Simulation summary

Within r²SCAN+rVV10, NiSb(0001)/V3Ge(111) is found to have a shortest distance across the interface of 2.34 Å and a Φ(NiSb) − Φ(V3Ge) of 0.583 eV.
TaV2InC2 (space group P6_3/mmc) was studied in r²SCAN, where its computed band gap equals 0.00 eV.
PrScO3 (space group Pnma) (T = 600 K) was studied in r²SCAN, where its cubic anharmonic force as a percentage of the harmonic force at classical thermal displacements equals 20, its four-phonon percentage of the total scattering rate of heat-carrying phonons equals 14 and its off-diagonal contribution to lattice thermal conductivity in percent equals 20.
Within r²SCAN, GdPd2Al3 (space group P6/mmm) is found to have a CIELAB lightness of 72, an a* coordinate in CIELAB color space of 4, a CIELAB yellow-blue coordinate b* of 6 and a CIELAB chroma of 7.
Within r²SCAN+U+rVV10, C4H12N2O6V2 (space group P2_1/c) is found to have an energy offset between the first and second valence bands of 0.00 eV.
ScAsS3 (space group Pnma) was studied in r²SCAN+rVV10 shifted to the HSE06 gap, where its computed onset energy in excess of the band gap E_g equals 0.11 eV, its threshold energy for direct absorption of 10 per micrometer equals 3.03 eV, its optical absorption coefficient for vertical transitions at a wavelength of 589 nm equals 4.7 per μm and its theoretical maximum power conversion efficiency of a 0.5 μm thick solar cell from direct absorption equals 26.6 %.
LaAcN2 (space group R-3m) was studied in r²SCAN, where its N(E_F) with SOC equals 0.02 per eV per atom.
Ag2TeI6 (space group P-31m) was studied in MACE-MPA-0+D3(BJ) (machine-learned potential), where its ΔH_f equals -0.47 eV atom⁻¹.
Hf3Ti7Ga3Sb3 (space group P-62m) was studied in r²SCAN, where its bulk modulus K equals 125 GPa.
Within r²SCAN+rVV10, CaSn3S4 (space group Pm) is found to have a distance to the convex hull of 56 meV per atom, a cohesive energy per atom of 4.07 eV atom⁻¹, a density ρ of 4.53 g/cm³ and a heat of formation with spin-orbit effects included of -0.949 eV atom⁻¹.
Within r²SCAN, La2Rh4PtSb3 (space group P-4m2) is found to have a volume-specific absorption cross-section σ_abs/V of a small sphere in H₂O (400–700 nm) of 18 μm²/μm³ and a volume-specific absorption cross-section σ_abs/V of a small sphere in H₂O (700–1350 nm) of 6.0 μm²/μm³.
Cu5S4Te (space group R3m) was studied in PBEsol, where its wavenumber of the lowest-lying optical phonon at the Brillouin zone centre (negative if imaginary) equals 33.04 cm^-1.
Within r²SCAN, the (001) Hf3C2N surface (space group I4/mmm) is found to have a γ_surf of 1.78 J m⁻².
hexagonal GeO2 was studied in HSE06, where its cell volume per atom equals 14.1 Å³/atom. Experiment gives GeO2 (P3121) a volume of 13.53 Å³/atom (diffraction).
Within r²SCAN, LiPr4CuO8 (space group Cmmm) is found to have an electron DOS effective mass of 5.6 m_0, a N_c at room temperature of 3.3e+20 cm⁻³, a spacing of the two lowest CBs of 3.57 eV, a hole effective mass of 2.1 m_0, a valence-band density-of-states effective mass of 4.7 m_0 and a valence-band effective DOS at room temperature of 2.5e+20 cm⁻³.
Within HSE06, Ni at the In position in amorphous In40O60 (site-averaged) (remark: this method missed its lab check; a learned potential made the glass) is found to have an E_t − E_V, vertical transition +1 → 0 of 2.03 eV, an E_t − E_V, vertical transition -1 → 0 of 0.31 eV and an energy separation from the vertical -1 → 0 level up to the conduction band edge of 1.81 eV.
Within r²SCAN, HfCo2Cu (space group P4/mmm) is found to have a bare Drude plasma energy of 3.42 eV, a minimum principal-axis bare plasma energy ħω_p,min of 2.97 eV, an energy of the lowest plasmon mode of 15.93 eV, a solar absorptance of an opaque sample of 42 %, a daylight transmission at 10 nm thickness of 12 % and an energy width ΔE of the hyperbolic window of 0.00 eV.
Within r²SCAN+rVV10, GeSb2 (space group P-3m1) is found to have a magnetization M of 0.00 μB per atom.
Within r²SCAN, La3IrAl3Sn2 (space group P-62m) is found to have a λ at the reflectance dip of 490 nm and a reflectance at the local minimum of the reflection spectrum of 49 %.
MgIn2S4 (space group R-3m) was studied in r²SCAN+rVV10 shifted to the HSE06 gap, where its computed onset energy in excess of the band gap E_g equals 0.39 eV, its threshold energy for direct absorption of 10 per micrometer equals 3.58 eV, its optical absorption coefficient for vertical transitions at a wavelength of 589 nm equals 0.57 per μm and its theoretical maximum power conversion efficiency of a 0.5 μm thick solar cell from direct absorption equals 14.9 %.
Fe2CoSi (space group Immm) was studied in r²SCAN, where its volume-specific absorption cross-section σ_abs/V of a small sphere in H₂O (400–700 nm) equals 16 μm²/μm³ and its volume-specific absorption cross-section σ_abs/V of a small sphere in H₂O (700–1350 nm) equals 6.4 μm²/μm³.
HfNbRuN3 (space group P312) was studied in BEEF-vdW, where its cell volume per atom equals 11.0 Å³/atom.
Within r²SCAN, La2Pd4Si3P (space group P4mm) is found to have a density of electronic states at ε_F of 0.43 per eV per atom.
Within LDA, CsRbPtCl4Br2 (space group I-4m2) (remark: doubtful) is found to have a hole effective mass m_h* harmonically averaged over directions of 2.449 m_0.